Computed values

Task: estimate the DFT (r2SCAN) result for CaSe4Y3 in #139.
Answer: daylight transmittance of a 10 nm film 86 %, hyperbolic spectral bandwidth Δ(ħω) 0.05 eV and average interband contribution to Im(ε) in the 800–2500 nm range 15

Q: What does r2SCAN+U give for CoNb2O6 in #60?
A: The per-axis rms displacement of Co atoms from equilibrium at 298 K is 0.073 Å, the per-axis rms displacement of Nb atoms from equilibrium at 298 K is 0.062 Å and the per-axis rms displacement of O atoms from equilibrium at 298 K is 0.078 Å.

Q: What does DFT (r2SCAN) give for CuF8Hg2 in #12?
A: The largest on-site spin moment (sphere-integrated) is 0.82 μB.

Task: estimate the hybrid DFT (HSE06) result for a Sn substitutional on As (Sn_{As}) in AsPSb2Sc4 in #10 (substitution level 1/4) (remark: doubtful: it includes the strain energy of another functional's geometry).
Answer: ΔE_sub 2.56 eV

Task: estimate the G0W0@r2SCAN result for NaCl-type HoN (at the r2SCAN geometry) (remark: 4f levels left out).
Answer: calculated direct gap Eg^dir 1.35 eV
Experiment gives HoN (Fm-3m) a smallest direct gap of 1.48 eV (film, optical spectroscopy).

Q: What does r2SCAN+rVV10 give for the (110) surface of TlInGaI3 in P21/m?
A: The surface energy is 0.26 J/m^2.

Task: estimate the r2SCAN+rVV10 result for CuF3 in #12.
Answer: hole effective mass along the b axis 7.9 m_e and mh* along a 8.4 m_e

Task: estimate the DFT (r2SCAN) result for AsO4Tl in #63.
Answer: energy separation between the two highest valence bands 0.00 eV

Q: What does DFT (r2SCAN) give for AsNi8Si2 in #71?
A: The Ni 3d PDOS at EF (states/eV/Ni atom) is 0.50, the Si 3p PDOS at EF (states/eV/Si atom) is 0.18, the As 4s PDOS at EF (states/eV/As atom) is 0.029 and the As 4p PDOS at EF (states/eV/As atom) is 0.39.

Q: What does DFT (r2SCAN) give for Bi2IO4Pr in #123 (T = 600 K)?
A: The a-axis κph within one 100 nm crystallite is 2.8 W/mK, the lattice thermal conductivity κL of an individual 100 nm crystallite along the b axis is 2.8 W/mK and the lattice thermal conductivity along the c axis within a single 100 nm grain is 0.53 W/mK.

Q: What does PBEsol, with HSE06's band energies give for delafossite AgAlO2 in #166 (carriers: electrons)?
A: The mobility of electrons along the most favourable axis, calculated with full matrix elements is 240 cm²/(V s), the electron mobility perpendicular to the c axis in a tetragonal, trigonal or hexagonal crystal is 84 cm²/(V s), the μe along c is 240 cm²/(V s), the electron weighted mobility μw (mobility × DOS mass^(3/2)) is 71 cm²/(V s), the momentum relaxation time τm of electrons is 42 fs and the absolute value of the Seebeck coefficient S at n = 10¹⁸ cm⁻³ (n-type, same model) is 390 uV/K.

Task: estimate the r2SCAN+rVV10 result for BaSmAuTe3 in Cmcm.
Answer: minimum Au–Te interatomic distance 2.77 Å, minimum Sm–Te interatomic distance 3.11 Å and minimum Ba–Te interatomic distance 3.47 Å

Task: estimate the DFT (r2SCAN) result for In2O3 in #148 (under +0.75% shear between [11-20] and [1-100]).
Answer: ε(0) 11.3

Q: What does r2SCAN+rVV10 give for RbNaOsCl6 in C2?
A: The minimum Os–Cl interatomic distance is 2.33 Å, the minimum Na–Cl interatomic distance is 2.73 Å and the minimum Rb–Cl interatomic distance is 3.21 Å.

Task: estimate the hybrid DFT (HSE06) result for Be3HgSTe3 in #38.
Answer: volume per atom 23.1 Å³ per atom

Q: What does r2SCAN+U give for As2CsO8Pu in #147?
A: The total magnetic moment per atom is 0.25 μ_B/atom.